DFT (r2SCAN) gives ErPdP (Pnma) a principal component of the electric field gradient at the phosphorus site of 5.03 ×10²¹ V/m² and a ηQ(P) of 0.34.
hybrid DFT (HSE06) gives ZnPt₂In intermetallic (Pmm2, no. 25) a cell volume per atom of 16 Å³/atom.
r²SCAN+SOC predicts that tetragonal Ru₂Si₃ (P4̄c2, no. 116) (remark: The undoped crystal's own electrons and holes change the coefficient by 10 μV/K or more up to 10¹⁸ per cm³ at 600 K and up to 10¹⁹ at 900 K, and the second set's often at heavier doping and lower temperature too. Those values hang on the gap, and on giving electrons and holes the same relaxation time. HSE06 gives these bands a gap of 0.87 eV) has a S (undoped, τ ∝ 1/DOS, 300 K) of 838 μV/K, a S (undoped, τ ∝ 1/DOS, 600 K) of 439 μV/K and a S (undoped, τ ∝ 1/DOS, 900 K) of 288 μV/K.
WC gives hexagonal close-packed Pd an electronic DOS in a window of about ±0.2 eV centered on the Fermi energy of 2.413 states/eV per atom.
r²SCAN+rVV10 gives the yttrium selenide Y₅Se₆ (C2/m, no. 12) a cell volume per atom of 25 Å³/atom.
the study of adsorption in HSE06+D4 (starting from r²SCAN's structures) gives the (0001) surface of Bi2Sn3Te6 (R-3m) (remark: at this coverage) a HSE06+D4 adsorption energy of hydrogen of 1.19 eV.
evGW@r²SCAN gives stannite Cu₂CdSiTe₄ (under biaxial strain of +3% in the (110) plane, other dimensions fixed) a theoretical band gap of 0.7 eV.
DFT (r2SCAN) gives the rubidium calcium cadmium oxide Rb₂CaCd₂O₄ (C2/m, no. 12) a r²SCAN bandgap excluding SOC of 1.65 eV.
r²SCAN+rVV10 predicts that the hexagonal CdSe(112̄0)/SiO₂(100) (I4̄2d) interface, coincidence cell 2 has a work of separation of 0.310 J m⁻², a shortest nearest-neighbor distance across the interface of 2.19 Å and an interface dipole Δ of -0.318 eV.
HISS gives the yttrium bismuth oxide Y₂BiO₂ (I4/mmm, no. 139) an electronic DOS in a window of about ±0.2 eV centered on the Fermi energy of 0.094 states/eV per atom.
HSE06+SOC predicts that In0.125Ga0.875As0.8125P0.1875/GaAs on GaAs(001) has a CBM of GaAs relative to In₀.₁₂₅Ga₀.₈₇₅As₀.₈₁₂₅P₀.₁₈₇₅ of 0.041 eV, a VBM of In₀.₁₂₅Ga₀.₈₇₅As₀.₈₁₂₅P₀.₁₈₇₅ relative to GaAs of -0.039 eV, a theoretical band gap of In₀.₁₂₅Ga₀.₈₇₅As₀.₈₁₂₅P₀.₁₈₇₅ of 1.302 eV and a theoretical band gap of GaAs of 1.304 eV.
HSE03 predicts that Ti₂CuAl intermetallic (P4/mmm, no. 123) has an electronic DOS in a window of about ±0.2 eV centered on the Fermi energy of 1.018 states/eV per atom and an average Fermi velocity of 3.059 10⁵ m/s.
DFT (r2SCAN) predicts that Rh₈Ir₂Pt intermetallic (C2/m, no. 12) has an average Bader volume per Rh atom of 13.5 Å^3, an average Bader volume per Ir atom of 14.9 Å^3 and an average Bader volume per Pt atom of 15.9 Å^3.
DFT (r2SCAN) predicts that Al₃PtCu₄ intermetallic (P2/m, no. 10) has a crystallographic density Dx of 8.416 g cm⁻³, a mean NN distance of 2.517 Å, a lattice parameter along the a axis of 5.384 Å, a unit-cell edge length b of 2.940 Å, a cell length c of 6.617 Å and an angle between the a and c axes of the conventional cell of 92.82 degrees.
r²SCAN+rVV10 gives the face-centered cubic Pt(111)/hexagonal Si₃N₄(0001) interface a shortest nearest-neighbor distance across the interface of 2.07 Å and an interface dipole Δ of 0.06 eV.
DFT (r2SCAN) predicts that Ni2Ge on AlGaAs2(110) has an interfacial energy of 1.00 J m⁻².
DFT (r2SCAN) gives the lanthanum iridium oxide La₆IrO₁₂ (R3̄, no. 148) an energy above the convex hull of 0.0 meV atom⁻¹, a cohesive energy of 6.54 eV atom⁻¹, a crystallographic density Dx of 6.64 g cm⁻³ and a formation energy with SOC of -3.138 eV atom⁻¹.
hybrid DFT (HSE06) predicts that O vacancy in AlVO4 (P-1) (site 2i at 0.16 0.37 0.67) (remark: further charges may be stable) has a (+2/+1) CTL above the VBM of 1.86 eV, a (+2/+1) CTL below the CBM of 2.86 eV, a (+1/0) CTL above the VBM of 3.76 eV and a (+1/0) CTL below the CBM of 0.96 eV.
HSE06+D3 predicts that Li2BaGeO4 (I-42m) has a cell volume per atom of 12 Å³/atom.
hybrid DFT (HSE06) gives Agᵢ in amorphous hafnium-oxygen (33.3 at.% Hf and 66.7 at.% O) (averaged over sites) (remark: this method missed its lab check; a learned potential made the glass; only 2 of 6 sites gave a value) a vertical trap level above the valence band edge for q = +2 → +3 of -0.53 eV and an Ec − E_vert(+2→+3) of 6.02 eV.
DFT (r2SCAN) gives Sc₅Co₆Al intermetallic (Cmmm, no. 65) a ρλ along the worst axis of 37.7 ×10⁻¹⁶ Ω m².
r²SCAN with HSE06 band edges gives Oᵢ in aluminum titanium oxide Al₄TiO₈ (C2/m, no. 12) a (+2/+1) CTL above the VBM of 0.77 eV, a (+2/+1) CTL below the CBM of 3.41 eV, a (+1/0) CTL above the VBM of 1.57 eV, a (+1/0) CTL below the CBM of 2.60 eV, a (0/-2) CTL above the VBM of 2.42 eV and a (0/-2) CTL below the CBM of 1.75 eV.
DFT (r2SCAN) gives Y₁₂Rh₆Sn intermetallic (Im3̄, no. 204) an elastic tensor component C11 of 115 GPa, an elastic tensor component C12 of 41.4 GPa and an elastic tensor component C44 of 32.9 GPa.
r²SCAN+rVV10 with HSE06 band edges predicts that Cdᵢ in ordered Mg₀.₂Cd₀.₈Te (I4̄m2, no. 119) (at the defect's most favorable μ limit) (remark: further charges may be stable) has a ΔEf(q = +2) with the Fermi energy at the VBM of -0.67 eV, a ΔEf(q = +1) with the Fermi energy at the VBM of 0.77 eV and a ΔEf(q = 0) with the Fermi energy at the VBM of 2.38 eV.
r²SCAN+rVV10 predicts that Im-3m Fe(111) on Pnma MoGe2(001) has a work of separation of 4.15 J m⁻², a shortest nearest-neighbor distance across the interface of 2.39 Å and a work function difference (Fe minus MoGe₂) of -0.39 eV.
optB88-vdW gives ZnMn2O4 (I41/amd) a cell volume per atom of 11 Å³/atom. Experimentally, it has a volume of 10.80 Å³/atom (diffraction).
DFT (r2SCAN) gives Ba₂CaPd intermetallic (Pnna, no. 52) a ρλ along the worst axis of 113 ×10⁻¹⁶ Ω m².
DFT (r2SCAN) gives LaPd₂Zn₁₀ intermetallic (Fmmm, no. 69) a principal component of the electric field gradient at the lanthanum site of -9.47 ×10²¹ V/m², a ηQ(La) of 0.84, a La quadrupolar coupling constant CQ (absolute value) of 47.2 MHz, a highest La NQR frequency of 9.34 MHz, a principal component of the electric field gradient at the palladium site of -6.78 ×10²¹ V/m² and a ηQ(Pd) of 0.30.
DFT (r2SCAN) gives the beryllium indium oxide Be₃In₂O₄ (P4₂/nnm, no. 134) a cell volume per atom of 12 Å³/atom.
DFT (r2SCAN) gives the (101̄0) surface of barium niobium oxide BaNbO₃ (P6₃/mmc, no. 194) (terminated by a half layer of Ba₂O₂ over 2 O, from the bulk band edges) (remark: The ionisation energy lies outside the usual range, so it may be wrong) a CBM depth below vacuum of 1.4 eV.
DFT (r2SCAN) predicts that La₂PtGa₇ intermetallic (P4̄m2, no. 115) has an unscreened Drude ħω_p of 3.53 eV, a lowest principal unscreened plasma frequency of 2.57 eV, a lowest plasmon excitation energy of 13.57 eV, a quasi-static Q_LSPR (−ε1/ε2) at 633 nm of 0.24, a solar absorptance αs (opaque) of 37 % and a T_lum (film thickness 10 nm) of 17 %.
r²SCAN+rVV10 predicts that Sr2AgAuAs2 (P-6m2) has a theoretical band gap with SOC of 0.00 eV.